Computed values

Sn2PbSi (I-42d) by PBEsol → enthalpy of formation 0.18 eV per atom
Mg<sub>6</sub>Ag<sub>10</sub>In (P-31m) by r²SCAN → density of electronic states at ε<sub>F</sub> 0.31 per eV per atom
RhF<sub>4</sub> (Fdd2) by r²SCAN → T<sub>C</sub> 13 K, mean-field ordering temperature 18 K, T<sub>CW</sub> 18 K, magnon bandwidth 17 meV, magnon stiffness 23 meV Å², micromagnetic exchange stiffness 0.14 pJ/m
delafossite AgGaO<sub>2</sub> (R-3m), +4.5% shear, axes [11-20] and [0001] by DD-PBE0 → theoretical lowest direct band-gap energy E<sub>dir</sub> 3.520 eV [lab value: unstrained AgGaO2 (Pna21): band gap = 2.19 eV (powder)]
Zn<sub>2</sub>InF<sub>8</sub> (P-1) by r2SCAN+rVV10 → closest Zn–F contact distance 1.88 Å, closest In–F contact distance 2.06 Å
K2Mn3V2O8(CO3) (P63/m) by r2SCAN+U → average on-site force constant of K 43 N/m, average on-site force constant of Mn 140 N/m, average on-site force constant of V 768 N/m, average on-site force constant of C 888 N/m, average on-site force constant of O 264 N/m
Cu<sub>2</sub>HgSiSe<sub>2</sub>S<sub>2</sub> (C2) by phonons at Γ and the response to a field (r2SCAN) → static dielectric constant used in AMSET 14.6, effective energy of the polar optical phonons 16 meV
Nd(0001) deposited on LaSe(100), lattice match 2 by r2SCAN+rVV10 → W<sub>sep</sub> 1.27 J m⁻², minimum interfacial distance 2.99 Å, Φ(Nd) − Φ(LaSe) 1.06 eV
CdHg<sub>3</sub>STe<sub>3</sub> (Amm2), Sb replacing Te (Sb<sub>Te</sub>) (next to 4 Hg), 8.33% Sb doping by HSE06 → theoretical electronic gap between occupied and empty levels 0.000 eV
MnFeN<sub>2</sub> (P-4m2), double counting: fixed, bands: r2scan, kelvin: 600 by r2SCAN+DMFT at 600 K with a fixed double counting → magnetic-ion character at the poorer band edge in DMFT, set to 0 if gapless or if a wide band determines the gap 0.00 %
V<sub>2</sub>Mo<sub>2</sub>O<sub>11</sub> (R-3m) by HSE06+SOC → σ/τ at zero doping and T = 900 K 0.00030 ×10¹⁸ per Ω m s
Sr<sub>3</sub>CaS<sub>4</sub> (P4/mmm), at a temperature of 600 K by r2SCAN+rVV10 → frequency below which phonons contribute 50% of κ<sub>L</sub> in 100 nm grains 82 cm^-1, frequency below which phonons contribute 90% of κ<sub>L</sub> in 100 nm grains 138 cm^-1
Nb<sub>2</sub>VRh<sub>9</sub> (P4/mmm) by r²SCAN → average Bader volume per Nb atom 11.9 Å3, average Bader volume per V atom 9.2 Å3, average Bader volume per Rh atom 15.2 Å3
Y3Sc2Sb3 (P63/mcm) by r2SCAN+rVV10 → Bader partial charge averaged over Y sites 1.34 e, Bader partial charge averaged over Sc sites 1.25 e, Bader partial charge averaged over Sb sites -2.08 e
Sc4AuSnN2 (P-6m2) by r²SCAN → imaginary part of the dielectric constant due to interband transitions at 0.5 eV 48, imaginary part of the dielectric constant due to interband transitions at 0.75 eV 60, imaginary part of the dielectric constant due to interband transitions at 1 eV 38, imaginary part of the dielectric constant due to interband transitions at 1.25 eV 16, imaginary part of the dielectric constant due to interband transitions at 1.5 eV 15, imaginary part of the dielectric constant due to interband transitions at 2 eV 11
NbS<sub>3</sub>-I (P-1) by r2SCAN+SOC (remark: The undoped crystal's own electrons and holes change the coefficient by 10 μV/K or more up to 10¹⁹ per cm³ at 600 K and up to 10²⁰ at 900 K, and the second set's often at heavier doping and lower temperature too. Those values, of which some even have their sign reversed, hang on the gap, and on giving electrons and holes the same relaxation time. r2SCAN usually makes a gap too narrow. HSE06 gives these bands a gap of 1.09 eV) → intrinsic S at T = 300 K (DOS scattering model) -781 μV K⁻¹, intrinsic S at T = 600 K (DOS scattering model) -423 μV K⁻¹, intrinsic S at T = 900 K (DOS scattering model) -307 μV K⁻¹
ZnFe<sub>2</sub>Cl<sub>8</sub> (C2/m) by r2SCAN+U+rVV10 → density 3.11 g/cm^3, energy relative to the most stable decomposition products 48 meV per atom
MgHgO<sub>2</sub> (C2/c) by r²SCAN → static relative permittivity 9.9
PdTeO<sub>4</sub> (P2<sub>1</sub>/c) by r²SCAN → unsigned on-site spin magnetic moment (Pd, w/ SOC) 1.17 μ_B
AlPTe<sub>3</sub>Se (P1) by PBEsol → lowest optical-branch frequency at the BZ center (negative for an imaginary mode) 38.32 cm^-1
PbSnS<sub>2</sub> (Amm2) by HSE06 → average electron effective mass 0.21 mₑ
Pm-3m ScF3(100) on Pa-3 RuS2(100) by r2SCAN+rVV10 with HSE06 band edges → valence band offset (ScF<sub>3</sub> relative to RuS<sub>2</sub>) -4.94 eV, conduction band offset (ScF<sub>3</sub> relative to RuS<sub>2</sub>) 2.10 eV
MgCd<sub>2</sub>Se<sub>3</sub> (Imm2) by r2SCAN+rVV10 → closest Mg–Se contact distance 2.56 Å, closest Cd–Se contact distance 2.64 Å
In<sub>4</sub>CrCl<sub>6</sub> (P4/mnc) by r2SCAN+U+rVV10 → ⟨μ<sub>spin</sub>(Cr)⟩ including induced moments 4 μ_B